{"formula": "melt-quenched amorphous Co63Zr14Ta12Fe11 (at.%)", "xc": "r2SCAN meta-GGA", "remark": "a learned potential made the glass; some cells are partly ordered", "vibrational entropy at 300 K [k_B per atom]": 3.94, "zero-point energy [meV/atom]": 32.3}
{"formula": "Sn5GaMn6Sc", "sg": "P-6m2", "xc": "r2SCAN meta-GGA", "energy above hull [meV/atom]": 9, "cohesive energy [eV/atom]": 3.45, "states at Fermi level [per eV per atom]": 0.61, "unenhanced Sommerfeld coefficient [mJ/(mol K²)]": 18.8, "density [g/cm³]": 7.28, "formation energy with spin-orbit coupling [eV/atom]": -0.176}
{"formula": "SnRhSm", "sg": "P-62m", "xc": "r2SCAN meta-GGA", "vibrational entropy (50 K) [J/(mol K)]": 18.0, "vibrational entropy (100 K) [J/(mol K)]": 51.6, "vibrational entropy (200 K) [J/(mol K)]": 97.5, "vibrational entropy (298 K) [J/(mol K)]": 126.3, "vibrational entropy (600 K) [J/(mol K)]": 177.9, "vibrational entropy (1000 K) [J/(mol K)]": 215.7}
{"formula": "Au2NiSb6", "sg": "P-31m", "xc": "r2SCAN+rVV10", "energy above hull [meV/atom]": 80, "cohesive energy [eV/atom]": 3.28, "states at Fermi level [per eV per atom]": 0.37, "unenhanced Sommerfeld coefficient [mJ/(mol K²)]": 7.92, "density [g/cm³]": 8.94, "formation energy with spin-orbit coupling [eV/atom]": -0.033}
{"formula": "SrMoO3", "sg": "Imma", "case": "+1.5% uniaxial strain along [001]", "xc": "PBEsol+DMFT", "electronic heat capacity coefficient γ [mJ/(mol K²)]": 6.150, "experiment": "SrMoO3 (Imma): Sommerfeld coefficient = 7.9 mJ/(mol K²) (roughly, from the heat capacity, on single crystals)"}
{"formula": "double perovskite WNiHoNaO6", "xc": "r2SCAN+U", "isochoric heat capacity (50 K) [J/(mol K)]": 30, "isochoric heat capacity (100 K) [J/(mol K)]": 83, "isochoric heat capacity (200 K) [J/(mol K)]": 156, "isochoric heat capacity (298 K) [J/(mol K)]": 193, "isochoric heat capacity (600 K) [J/(mol K)]": 232, "isochoric heat capacity (1000 K) [J/(mol K)]": 243}
{"formula": "CuCaAs", "sg": "P6_3/mmc", "xc": "r2SCAN meta-GGA", "isochoric heat capacity (50 K) [J/(mol K)]": 22.2, "isochoric heat capacity (100 K) [J/(mol K)]": 49.8, "isochoric heat capacity (200 K) [J/(mol K)]": 66.9, "isochoric heat capacity (298 K) [J/(mol K)]": 71.1, "isochoric heat capacity (600 K) [J/(mol K)]": 73.8, "isochoric heat capacity (1000 K) [J/(mol K)]": 74.4}
{"formula": "Cu3Ni12Mo", "sg": "P4/mmm", "xc": "r2SCAN meta-GGA", "energy above hull [meV/atom]": 44, "cohesive energy [eV/atom]": 4.54, "states at Fermi level [per eV per atom]": 0.79, "unenhanced Sommerfeld coefficient [mJ/(mol K²)]": 29.8, "density [g/cm³]": 9.41}
{"formula": "rock-salt YP", "xc": "PET-OMAD-S (machine-learned potential)", "mean linear thermal expansion coefficient at 300 K [10⁻⁶/K]": 10.49, "mean Grüneisen parameter at 300 K": 1.684, "heat capacity at constant pressure at 300 K [J/(mol K)]": 46.42, "entropy at 298.15 K [J/(mol K)]": 56.40}
{"formula": "Ga2CoLa8", "sg": "C2/m", "xc": "r2SCAN meta-GGA", "energy above hull [meV/atom]": 37, "cohesive energy [eV/atom]": 4.06, "states at Fermi level [per eV per atom]": 0.80, "unenhanced Sommerfeld coefficient [mJ/(mol K²)]": 20.7, "density [g/cm³]": 6.62}
{"formula": "Al3Pd2Rh", "sg": "P-3m1", "xc": "r2SCAN meta-GGA", "energy above hull [meV/atom]": 64, "cohesive energy [eV/atom]": 5.01, "states at Fermi level [per eV per atom]": 0.42, "unenhanced Sommerfeld coefficient [mJ/(mol K²)]": 5.94, "density [g/cm³]": 7.90}
{"formula": "KCs2BP2", "sg": "C2/m", "xc": "r2SCAN+rVV10", "vibrational entropy (50 K) [J/(mol K)]": 57.6, "vibrational entropy (100 K) [J/(mol K)]": 118.8, "vibrational entropy (200 K) [J/(mol K)]": 198.0, "vibrational entropy (298 K) [J/(mol K)]": 249.6, "vibrational entropy (600 K) [J/(mol K)]": 346.8, "vibrational entropy (1000 K) [J/(mol K)]": 421.2}
{"formula": "NiMg2F6", "sg": "P4_2/mnm", "xc": "r2SCAN+U", "isochoric heat capacity (50 K) [J/(mol K)]": 18.9, "isochoric heat capacity (100 K) [J/(mol K)]": 70.2, "isochoric heat capacity (200 K) [J/(mol K)]": 148.5, "isochoric heat capacity (298 K) [J/(mol K)]": 182.7, "isochoric heat capacity (600 K) [J/(mol K)]": 212.4, "isochoric heat capacity (1000 K) [J/(mol K)]": 220.5}
{"formula": "As2OS2", "sg": "P1", "xc": "r2SCAN+rVV10", "vibrational entropy (50 K) [J/(mol K)]": 22.5, "vibrational entropy (100 K) [J/(mol K)]": 54.5, "vibrational entropy (200 K) [J/(mol K)]": 108.5, "vibrational entropy (298 K) [J/(mol K)]": 149.0, "vibrational entropy (600 K) [J/(mol K)]": 229.0, "vibrational entropy (1000 K) [J/(mol K)]": 291.0}
{"formula": "Pd-substituted Ni3Sn4 (4 of 9 Ni sites)", "xc": "r2SCAN meta-GGA", "volume change on forming from the elements [%]": -9.68, "heat of formation [eV/atom]": -0.357, "energy above competing phases [eV/atom]": 0.0078}
{"formula": "Cr6MgGe6", "sg": "Amm2", "xc": "r2SCAN meta-GGA", "energy above hull [meV/atom]": 13, "cohesive energy [eV/atom]": 3.57, "states at Fermi level [per eV per atom]": 0.25, "unenhanced Sommerfeld coefficient [mJ/(mol K²)]": 7.8, "density [g/cm³]": 6.39}